Bk
Ionization potential: 6.20 eV

Indium
Ionization potential: 5.79 eV